First-principles data

Ti2VC3 (Immm)
functional: DFT-PBEsol
computed VBM–CBM gap: 0.0 eV

AgMnSe2O8 (P-1)
functional: DFT-r2SCAN
oxygen 2p occupation number per atom: 4.9
occupied O 2p band centre relative to the VBM: -3.68 eV

copper zinc indium selenide Cu2ZnIn2Se5 (Cm)
functional: optPBE-vdW
ΔEf: -0.5 eV per atom

SnGeSeTe (R3m)
functional: r²SCAN+SOC
computed minimum direct band gap: 0.539 eV

wulfenite (MoPbO4)
functional: DFT-PBEsol
wavenumber of the lowest-lying optical phonon at the Brillouin zone centre (negative if imaginary): 62.73 1/cm
mean phonon thermal conductivity κph at a temperature of 300 K: 1.347 W/(m K)
phonon thermal conductivity perpendicular to the c-axis at room temperature: 1.412 W/(m K)
c-axis lattice thermal conductivity at room temperature: 1.219 W/(m K)
mean phonon thermal conductivity κph at room temperature, excluding phonon-isotope scattering: 1.351 W/(m K)
observed: thermal conductivity = 1.5 W/(m K) (scheelite, single crystal, 298 K), thermal conductivity = 1.5 W/(m K) (295 K, quoted from Pinnow et al.), thermal conductivity = 1.5 W/(m K) (along c)

potassium beryllium selenide K2Be3Se4 (P2/c)
functional: DFT-HSE06
computed smallest direct band-gap energy Eg,dir: 4.01 eV
computed fundamental gap including spin–orbit effects: 3.87 eV

ZrTeO5 (C2/c)
functional: DFT-r2SCAN
elastic modulus c11: 518 GPa
elastic modulus c12: 47.8 GPa
elastic modulus c13: 137 GPa
elastic modulus c22: 402 GPa
elastic modulus c23: 128 GPa
elastic modulus c33: 315 GPa

copper tungsten oxide Cu4WO5 (P4_2/mnm)
functional: DFT-r2SCAN
density ρ: 6.50 g/cm3
signed distance to the hull of all other phases (positive above): 145 meV/atom
E_coh: 4.86 eV per atom

LaMgNi2Zn2 (P-3m1)
functional: DFT-r2SCAN
bulk modulus K: 85 GPa

H-LaBO3 (P21/m), O vacancy, site 2e at 0.83 0.25 0.88
functional: r²SCAN with HSE06 band edges
ZPL energy for hole capture by the 0 charge state: 3.32 eV
Franck–Condon shift for hole capture at charge 0: 1.39 eV
mean phonon energy of the q → q + 1 hole-capture transition with q = 0: 85 meV
lower bound to the Huang-Rhys S factor for hole capture at a centre in charge state 0: 16.3
crossing-point barrier for nonradiative multiphonon hole capture by the center in charge state 0: 0.68 eV
emission peak energy for radiative hole capture in charge state 0: 1.94 eV

Li2Ca5F12 (C2/m)
functional: r²SCAN shifted to the HSE06 gap
nb(589 nm): 1.43
index of refraction at 589 nm approximately perpendicular to the bc-plane: 1.44
principal refractive index at 589 nm (axis inclined 3° to c): 1.45

barium magnesium ruthenium oxide Ba2MgRuO6 (Fm-3m)
functional: DFT-r2SCAN
ΔEf: -2.4 eV per atom

barium gallium aluminum telluride BaGaAlTe4 (P4/nbm)
functional: r²SCAN+rVV10
me* in the ab plane: 0.29 m0
effective electron mass in the c direction: 0.26 m0

SnGaBrCl2 (P2_1/m)
functional: r²SCAN+rVV10
conduction-band effective mass: 0.69 m0

SrFePO4F2 (P2_1/c)
functional: r²SCAN+U shifted to the HSE06 gap
principal refractive index at 589 nm (axis inclined 56° to c): 1.70
nb(589 nm): 1.74
refractive index for 589 nm light polarised at an angle of 28° to the a-axis: 1.82

zinc-blende PdC
functional: r²SCAN+rVV10
net spin moment: 0.0 Bohr magnetons per atom

InAl3N4 (Cm), electrons
functional: r²SCAN+SOC
thermopower S with 1e+18 carriers/cm³ at 600 K: -411 uV/K
thermopower S with 1e+19 carriers/cm³ at 600 K: -220 uV/K
thermopower S with 1e+20 carriers/cm³ at 600 K: -75 uV/K

CaLaZn4 (Imm2)
functional: HISS
electronic density of states near the Fermi level (within about 0.2 eV): 0.546 states/eV per atom

titanium platinum indium antimonide Ti2Pt2InSb (I-42d), hole carriers
functional: r²SCAN+SOC
remark: The undoped crystal's own electrons and holes change the coefficient by 10 μV/K or more up to 10¹⁸ per cm³ at 600 K and up to 10¹⁹ at 900 K, and the second set's often at heavier doping and lower temperature too. Those values hang on the gap, and on giving electrons and holes the same relaxation time
thermopower S with 1e+18 carriers/cm³ at 900 K: 135 uV/K
thermopower S with 1e+19 carriers/cm³ at 900 K: 424 uV/K
thermopower S with 1e+20 carriers/cm³ at 900 K: 355 uV/K
thermopower S with 1e+21 carriers/cm³ at 900 K: 165 uV/K

Fm-3m LiI(100) on Fm-3m SrS(100)
functional: r²SCAN+rVV10
ideal work of separation: 0.667 J/m²
smallest cross-interface atomic separation: 2.56 Å
interfacial dipole: 1.74 eV

fergusonite LuNbO4 (C2/c), (110) surface, 4.7 Å film
functional: DFT-HSE06
mean NN distance: 1.914 Å
slab thickness between the outermost nuclei: 4.070 Å
shortest interatomic contact: 1.805 Å

Ti2CrIn intermetallic (P4/mmm)
functional: DFT-r2SCAN
C_abs/V of a small sphere in water (400–700 nm): 8.9 μm²/μm³
C_abs/V of a small sphere in water (700–1350 nm): 3.8 μm²/μm³

P-4m2 InGaSb2(001) [zincblende (100)] on P-4m2 HgCdTe2(001) [zincblende (100)], fit 2
functional: DFT-HSE06
remark: not checked against measurements
valence band offset of InGaSb2 with respect to HgCdTe2: 0.34 eV
conduction band offset of InGaSb2 with respect to HgCdTe2: 0.00 eV

francium manganese iodide Fr2MnI5 (I4mm)
functional: r²SCAN+U+rVV10
me* in the ab plane: 1.3 m0
effective electron mass in the c direction: 16 m0